Calculated properties

Within HSE06 hybrid DFT, ScAgS2 [P-421m] is found to have a computed bandgap of 1.69 eV. Within HSE06 hybrid DFT, tetragonal LaOs2Si2 [No. 139] (cell parameters taken from TbOs2Si2) is found to have a computed bandgap of 0.00 eV. Within HSE06 hybrid DFT, orthorhombic RbRuCl6 [No. 66] is found to have a computed bandgap of 1.81 eV. Within HSE06 hybrid DFT, diaspore-type ScO(OH) is found to have a computed bandgap of 6.57 eV. Within HSE06 hybrid DFT, GaAlPSb [Pmm2] is found to have a computed bandgap of 0.96 eV. Within vdW-DF, orthorhombic Pb2GeMgTe4 [No. 65] (at 2 GPa) is found to have a computed bandgap of 0.00 eV. Experiment gives MgO (Fm-3m) a band gap of 7.77 eV (reflectance). Within DD-RSH-CAM, hexagonal MgO [No. 194] is found to have a computed bandgap of 8.26 eV. rhombohedral Sr2PtAl [No. 160] (-2% strain applied along the [11-20] axis) was studied in HISS, where its computed bandgap equals 0.00 eV.